formula & space group & experiment & theory & dominant Raman mode frequency [cm^-1] & Raman peak area percent (strongest line) & Raman efficiency dS/dΩ of the most intense line [×10⁻⁹ per cm per sr] & total Raman scattering efficiency S [×10⁻⁹ per cm per sr] & directionally averaged high-frequency permittivity \\
\hline
Ca$_4$TbO$_{10}$B$_3$ & Cm, monoclinic & - & r2SCAN & 939 & 14 & 11 & 78 & 3.03 \\
sulvanite NbCu$_3$Se$_4$ & - & - & r2SCAN & 242 & 56 & 3300 & 5900 & 6.94 \\
ZnAl2SeS3 & P1 & - & r2SCAN & 221 & 30 & 290 & 960 & 4.96 \\
anhydrite (CaSO4) & Cmcm & electronic permittivity = 2.5 (anhydrite, polycrystal, at optical frequencies) & r2SCAN & 1010 & 50 & 82 & 160 & 2.59 \\
ZnSr$_2$As$_2$ & Cmc2$_1$, orthorhombic & - & r2SCAN+rVV10 and r2SCAN & 99 & 25 & 1100 & 4300 & 9.06 \\
In$_2$ZnSe$_4$ & P$\bar{4}$2m, tetragonal & In2ZnSe4 (I-4): electronic permittivity = 6.84 (film, nanostructure, transmittance and reflectance) & r2SCAN+rVV10 and r2SCAN & 147 & 34 & 3000 & 8800 & 6.90 \\
Sr$_2$BaF$_6$ & I4/mmm, tetragonal & - & r2SCAN & 271 & 40 & 8.6 & 21 & 2.21 \\
ordered Ga$_{0.5}$Al$_{0.5}$Te$_{0.5}$S$_{0.5}$ & P3m1, trigonal & - & r2SCAN+rVV10 and r2SCAN & 152 & 70 & 3400 & 4900 & 6.82 \\
Cd$_5$OS$_4$ & I$\bar{4}$m2, tetragonal & - & r2SCAN & 298 & 39 & 360 & 930 & 5.72 \\
TiIn$_2$O$_5$ & Pnma, orthorhombic & - & r2SCAN & 725 & 17 & 220 & 1300 & 4.97 \\
Ge2SiO6 & C2/c & - & r2SCAN & 440 & 54 & 120 & 220 & 2.49 \\
ordered GeSe$_{0.75}$S$_{0.25}$ & P$\bar{1}$, triclinic & - & r2SCAN+rVV10 and r2SCAN & 185 & 35 & 25000 & 72000 & 12.26 \\